First-principles data

Crystal & Space group & Case & Method & Remark & Result & lab value \\
\hline
C$_{3}$H$_{7}$FeN$_{2}$O$_{2}$S & #2 & - & r²SCAN+rVV10 & - & E_above_hull 386 meV per atom; energy of cohesion 4.14 eV atom⁻¹; calculated density 1.89 g/cm^3 & - \\
Cu$_{6}$AuZn$_{5}$ & #71 & - & DFT (r2SCAN) & - & C$_{abs}$/V of a small sphere in water (400–700 nm) 27 μm²/μm³; C$_{abs}$/V of a small sphere in water (700–1350 nm) 0.71 μm²/μm³ & - \\
tetragonal yttrium phosphate & - & - & DFT (r2SCAN) & - & calculated smallest direct band-gap energy E$_{g}$,dir 6.79 eV & optical gap 8.55 eV (powder, 7 K, exciton peak in VUV luminescence excitation spectrum) \\
calcium magnesium metasilicate & #15 & O vacancy (V$_{\mathrm{O}}$), 8f site at (0.13, 0.1, 0.69), most favorable growth conditions for the defect & r²SCAN with HSE06 band edges & further charges may be stable & defect formation energy at mid-gap 0.99 eV & - \\
C$_{8}$H$_{16}$Au$_{2}$N$_{8}$Zn & #12 & holes & HSE06 + spin-orbit coupling & - & maximum PF/τ at 300 K 28 ×10¹⁰ W/(m K² s); maximum PF/τ at 600 K 41 ×10¹⁰ W/(m K² s); maximum PF/τ at 900 K 50 ×10¹⁰ W/(m K² s) & - \\
Rh2O3(II)-type alumina & - & Zn atom occupying an Al lattice site (Zn$_{\mathrm{Al}}$), substituted fraction x = 1/16 & DFT (r2SCAN) & - & total spin magnetic moment of the cell 1 μ_B; max. atomic spin moment m$_{s}$ 0.210 μ_B & - \\
amorphous Ta53Bi47 oxide & - & - & r²SCAN+rVV10 & a learned potential made the glass; this method failed its lab check; its conductivities tend to be low & AF thermal conductivity at 100 K 0.320 W m-1 K-1; AF thermal conductivity at 150 K 0.428 W m-1 K-1; AF thermal conductivity at 200 K 0.507 W m-1 K-1; AF thermal conductivity at 250 K 0.565 W m-1 K-1; AF thermal conductivity at 400 K 0.660 W m-1 K-1; AF thermal conductivity at 500 K 0.690 W m-1 K-1 & - \\
C$_{5}$H$_{12}$ClGaO & #14 & - & r²SCAN+rVV10 shifted to the HSE06 gap & - & direct optical absorption onset E$_{onset}$ at 1 μm⁻¹ 6.35 eV; calculated onset–gap separation (E$_{onset}$ − E$_{gap}$) 0.03 eV; direct optical absorption onset E$_{onset}$ at 10 μm⁻¹ 7.02 eV; 589 nm absorption coefficient due to k-conserving transitions 0.00 per μm; theoretical maximum power conversion efficiency of a 0.5 μm thick solar cell from direct absorption 0.0 % & - \\
Sc$_{2}$Si & #62 & - & DFT (r2SCAN) & - & C44 52.5 GPa; C55 48.0 GPa; C66 62.6 GPa & - \\
ordered InAs$_{0.25}$P$_{0.75}$ & #215 & C atom occupying a P lattice site (C$_{\mathrm{P}}$), under the most favorable growth conditions for the defect & r²SCAN+rVV10 with HSE06 band edges & - & defect formation energy at mid-gap 2.43 eV & - \\
Ba3As2 & P-3m1 & - & DFT (PBEsol) & - & mean atomic volume 36.5 Å3/atom & - \\
CoMnCrO$_{4}$ & #91 & 600 K & r²SCAN+U & - & phonon frequency at 50% of cumulative κ$_{lat}$ (grain size 100 nm) 108 cm^-1; phonon frequency at 90% of cumulative κ$_{lat}$ (grain size 100 nm) 290 cm^-1 & - \\
PbFe$_{2}$(SeO$_{3}$)$_{4}$ & #1 & - & r²SCAN+U & - & mean atomic volume 14.4 Å3/atom & - \\
tetrapotassium hexaniobate & #33 & - & DFT (r2SCAN) & - & calculated electronic band gap 3.31 eV & band gap 3.4 eV (layered structure) \\
Pd$_{5}$Al$_{6}$ & #71 & - & DFT (r2SCAN) & - & interband contribution to ε$_{2}$ at 0.5 eV 79; interband contribution to ε$_{2}$ at 0.75 eV 67; interband contribution to ε$_{2}$ at 1 eV 32; interband contribution to ε$_{2}$ at 1.25 eV 18; interband contribution to ε$_{2}$ at 1.5 eV 11; interband contribution to ε$_{2}$ at 2 eV 5.6 & - \\
CaY3Mg6 & P21/m & - & DFT (r2SCAN) & - & spontaneous magnetization 0.031 T; spin polarisation at the Fermi level 3 % & - \\
ScFe$_{4}$In & #216 & - & DFT (r2SCAN) & metallic, and in good metals electrons carry most of the heat & B/G 1.65; longitudinal sound velocity 5.23 km s⁻¹; S-wave velocity V$_{S}$ 3.03 km s⁻¹; mean sound speed 3.36 km s⁻¹; Debye temperature T$_{D}$ 407 K; minimum lattice thermal conductivity 1.0 W m-1 K-1 & - \\
MgIr$_{4}$Zn$_{8}$ & #139 & - & DFT (r2SCAN) & - & modulus of elasticity in shear 56.3 GPa; elastic modulus 148 GPa; transverse contraction ratio 0.32; calculated density 10.9 g/cm^3; bulk modulus B 135 GPa; elastic anisotropy index Aᵁ 3.4 & - \\
Ca$_{2}$Ag$_{3}$TaO$_{6}$ & #12 & - & DFT (r2SCAN) & - & VB1–VB2 splitting 0.00 eV & - \\
SrCuO$_{2}$ (100) surface & #63 & 8.9-Å-thick slab & HISS & - & density of electronic states g(E) within roughly 0.2 eV on either side of the Fermi level 0.212 states/eV per atom & - \\
TbMgGa$_{3}$ (112) surface & #119 & - & DFT (r2SCAN) & - & specific surface energy 0.76 J/m2 & - \\
Ca$_{2}$Pd$_{2}$In$_{3}$ & - & (110) film, with a thickness of about 8 Å, orientation given in the ordered crystal's own axes & DFT (r2SCAN) & - & calculated electronic band gap 0.00 eV & - \\
Mn$_{7}$S$_{3}$Te$_{4}$ & #44 & - & HISS & not the ground state & calculated electronic band gap 1.47 eV & - \\
TmAgP2Se6 & P-31c & - & r²SCAN+rVV10 & without LO-TO splitting & highest Γ-point phonon frequency 474 cm^-1 & - \\
C11H16N4O5 & P21 & - & r²SCAN+rVV10 & - & density-of-states mass of conduction electrons 8.9 m_e; effective density of states for electrons at T = 300 K 6.7e+20 cm^-3; energy difference between the first and second conduction bands 0.00 eV; hole effective mass m$_{p}$* 4.1 m_e; DOS effective mass m*$_{DOS}$ (holes) 8.6 m_e; effective density of states in the valence band at 300 K 6.3e+20 cm^-3 & - \\
tetragonal TlSe & I4/mcm & - & r²SCAN + spin-orbit coupling & The undoped crystal's own electrons and holes change the coefficient by 10 μV/K or more up to 10¹⁸ per cm³ at 300 K, up to 10¹⁹ at 600 K and up to 10²⁰ at 900 K, and the second set's often at heavier doping and lower temperature too. Those values, of which some even have their sign reversed, hang on the gap, and on giving electrons and holes the same relaxation time. r2SCAN usually makes a gap too narrow. HSE06 gives these bands a gap of 0.44 eV & undoped electrical conductivity over relaxation time along the a axis at 300 K 0.14 ×10¹⁸ per Ω m s; undoped electrical conductivity over relaxation time along the a axis at 600 K 1.3 ×10¹⁸ per Ω m s; undoped electrical conductivity over relaxation time along the a axis at 900 K 3.3 ×10¹⁸ per Ω m s; intrinsic electrical conductivity in the c direction divided by the relaxation time at 300 K 0.14 ×10¹⁸ per Ω m s; intrinsic electrical conductivity in the c direction divided by the relaxation time at 600 K 1.3 ×10¹⁸ per Ω m s; intrinsic electrical conductivity in the c direction divided by the relaxation time at 900 K 3.5 ×10¹⁸ per Ω m s & - \\
NaRhS$_{2}$ & #164 & uniaxial strain ∥ [11$\bar{2}$0]: -1% & hybrid DFT (HSE06) & - & calculated electronic band gap 2.09 eV & - \\
Ba$_{2}$YCrO$_{6}$ & #225 & - & r²SCAN+U & - & conduction-band effective mass 3.20 m_e & - \\
CaLa$_{3}$Ni$_{14}$ & #160 & - & DFT (r2SCAN) & - & Ca 3d partial density of states at the Fermi level per eV per Ca atom 0.16; La 5d partial density of states at the Fermi level per eV per La atom 0.32; La 4f partial density of states at the Fermi level per eV per La atom 0.045; Ni 3d partial density of states at the Fermi level per eV per Ni atom 0.70 & - \\
Sr2GaGeP & P21/m & - & r²SCAN+rVV10 shifted to the HSE06 gap & - & calculated onset–gap separation (E$_{onset}$ − E$_{gap}$) 0.72 eV; direct optical absorption onset E$_{onset}$ at 10 μm⁻¹ 1.23 eV; 589 nm absorption coefficient due to k-conserving transitions 41 per μm; theoretical maximum power conversion efficiency of a 0.5 μm thick solar cell from direct absorption 5.6 % & - \\
La$_{3}$IrPt$_{2}$Zn$_{3}$ & #189 & - & DFT (r2SCAN) & - & compression modulus 90 GPa & - \\
Sr$_{3}$Be$_{3}$SbAs$_{2}$H$_{3}$ & #146 & - & PBEsol+D3(BJ) & - & conduction-band effective mass 0.58 m_e & - \\